Computed values

crystal & symmetry & system & method & remark & result & experimental value \\
\hline
RbHSeO$_4$ & P1, #1 & - & HSE & - & calculated band gap 5.95 eV & - \\
GaAl$_2$As$_2$Sb & Imm2, #44 & +1.2% biaxial strain in the (010) plane & r²SCAN & - & lattice constant a 4.177 Å; lattice constant b 12.30 Å; lattice constant c 5.897 Å; density 4.332 g/cm³; mean distance to the nearest neighbour 2.498 Å; shortest distance from Al to its first shell of neighbours 2.470 Å & - \\
Cu$_2$MgMnS$_4$ & I$\bar{4}$2m, #121 & - & r²SCAN & metallic, and in good metals electrons carry most of the heat & bulk over shear modulus 3.94; longitudinal sound speed 5.13 km/s; transverse sound speed 2.23 km/s; mean sound speed 2.52 km/s; Debye temperature 280 K; minimum lattice thermal conductivity 0.74 W/(m K) & - \\
LiMn$_2$(P$_2$O$_7$)$_2$ & P1, #1 & - & r2SCAN+U & - & electron density of states mass 2.8 m_e; effective density of conduction states at 300 K 1.2e+20 per cm³; distance to the next conduction band of its spin 0.44 eV; distance to the conduction bottom of the other spin 1.67 eV; hole mass 4.3 m_e; hole density of states mass 3.4 m_e & - \\
Br impurity in Cu & - & - & r²SCAN & - & slope of the stacking-fault energy -8.72 mJ/m² per at.%; stacking-fault energy of the pure metal 51.1 mJ/m²; volume added per dissolved atom 11.8 Å³ & - \\
PuNi$_5$ & P6/mmm, #191 & - & r²SCAN & - & mean Bader charge (Pu) 1.37 e; mean Bader charge (Ni) -0.27 e & - \\
chalcopyrite ZnSiP$_2$ & I$\bar{4}$2d, #122 & temperature: 300, grain: 20, mass of: Zn, mass: 28.0 & Boltzmann equation in r2SCAN, with Zn's mass set to 28 & - & share of the lattice thermal conductivity that is tunnelling between modes at 300 K by the Boltzmann equation in r2SCAN, with one element's mass changed 0.58 %; share of the heat-carrying phonons' scattering that is by four-phonon collisions at 300 K by the Boltzmann equation in r2SCAN, with one element's mass changed 6.1 %; free path beyond which half of the heat is carried at 300 K by the Boltzmann equation in r2SCAN, with one element's mass changed 280.3 nm; lattice thermal conductivity along a at 300 K by the Boltzmann equation in r2SCAN, with one element's mass changed 48.38 W/(m K); lattice thermal conductivity along b at 300 K by the Boltzmann equation in r2SCAN, with one element's mass changed 48.38 W/(m K); lattice thermal conductivity along c at 300 K by the Boltzmann equation in r2SCAN, with one element's mass changed 50.06 W/(m K) & - \\
PtSnS & Pca2$_1$, #29 & hole transport & r2SCAN + SOC & The undoped crystal's own electrons and holes change the coefficient by 10 μV/K or more up to 10¹⁹ per cm³ at 900 K, and the second set's often at heavier doping and lower temperature too. Those values hang on the gap, and on giving electrons and holes the same relaxation time. r2SCAN usually makes a gap too narrow. HSE06 gives these bands a gap of 1.03 eV & Seebeck coefficient at 900 K (doping 1e+18 per cm³) 31 μV/K; Seebeck coefficient at 900 K (doping 1e+19 per cm³) 484 μV/K; Seebeck coefficient at 900 K (doping 1e+20 per cm³) 336 μV/K; Seebeck coefficient at 900 K (doping 1e+21 per cm³) 147 μV/K & - \\
SnGe$_4$Te$_5$ & R3m, #160 & temperature: 600, bands: hse06, carriers: holes, doping: 19 & r2SCAN's bands fitted to HSE06's (with spin-orbit coupling) & - & band gap of the bands used, in HSE06 with spin-orbit coupling 0.44 eV & - \\
Li$_{12}$FeCr$_3$Ti$_4$O$_{20}$ & Pm, #6 & - & r2SCAN+U & the magnetic order is undecided & largest atomic moment 3.97 μB; magnetisation 0.07 T; lead of parallel spins over the best other order -33 meV per magnetic atom & - \\
CaCuSi2 & P63/mmc & - & MACE-MPA-0 (machine-learned potential) & - & lowest optical phonon at the zone centre (negative if imaginary) 63.02 cm⁻¹ & - \\
Ba$_3$BN$_3$ & P4/mmm, #123 & - & r2SCAN + SOC & The undoped crystal's own electrons and holes change the coefficient by 10 μV/K or more up to 10¹⁸ per cm³ at 600 K and up to 10¹⁹ at 900 K, and the second set's often at heavier doping and lower temperature too. Those values hang on the gap, and on giving electrons and holes the same relaxation time. r2SCAN usually makes a gap too narrow. HSE06 gives these bands a gap of 1.31 eV & undoped conductivity over relaxation time (600 K) 0.0045 ×10¹⁸ per Ω m s; undoped conductivity over relaxation time (900 K) 0.10 ×10¹⁸ per Ω m s & - \\
Cu$_2$CdGeSe$_2$S$_2$ & Fmm2, #42 & at 300 K & r²SCAN & - & median free path (heat carriers) 130 nm; median speed (heat carriers) 2.2 km/s; median lifetime (heat carriers) 61 ps & - \\
Ba6PtAu2Zn & R3 & - & r²SCAN & - & elastic constant (C15) -1.5 GPa & - \\
CsBaTaSe$_4$ & P2$_1$/m, #11 & - & r2SCAN+rVV10 & - & nearest neighbours (Ta–Se) 2.38 Å; nearest neighbours (Ba–Se) 3.30 Å; nearest neighbours (Cs–Se) 3.64 Å & - \\
K$_2$LiNbO$_4$ & I$\bar{4}$, #82 & - & MACE-MPA-0 (machine-learned potential) & doubtful: it relaxed to a cell whose proportions differ from the given one's by over 8% & volume 17.6 Å³/atom & - \\
YBiIn$_2$O$_6$ & P3, #143 & - & r2SCAN+rVV10 & - & density 7.20 g/cm³; energy above competing phases 41 meV/atom; cohesive energy 5.17 eV/atom & - \\
W3Si4 & I4/mmm & - & PET-OMat-S (machine-learned potential) & - & formation energy -0.30 eV/atom & - \\
Mn$_5$Ga$_2$B$_2$ & Cmce, #64 & - & r²SCAN & - & states at the Fermi level per eV per atom of its element (Mn 3d) 0.44; states at the Fermi level per eV per atom of its element (Ga 4s) 0.026; states at the Fermi level per eV per atom of its element (Ga 4p) 0.14; states at the Fermi level per eV per atom of its element (B 2p) 0.090 & - \\
VS$_2$Cl$_2$ bilayer & - & - & r2SCAN+rVV10 & - & normal stiffness 46.4 GPa/nm; shear stiffness 10.3 GPa/nm; gap between the layers' outermost nuclei 2.35 Å & - \\
CsCl-type CoSi & Pm-3m & +1% uniaxial strain along [001], other dimensions held & HSE12s & without LO-TO splitting & highest zone-center phonon frequency 268 cm-1 & unstrained CoSi (P213): highest zone-centre phonon 420 cm⁻¹ (single crystal, infrared reflectivity) \\
Cu3Zn2 & C2/m & - & r²SCAN & - & states at the Fermi level 0.25 per eV per atom & - \\
YInTe$_3$ & Cm, #8 & - & r2SCAN+rVV10 & - & formation energy -1.01 eV/atom & - \\
Lu$_2$C$_3$N$_6$ & R$\bar{3}$c, #167 & on the lattice of Sc2C3N6 & HSE & - & lowest optical phonon at the zone centre (negative if imaginary) -40.57 cm⁻¹ & - \\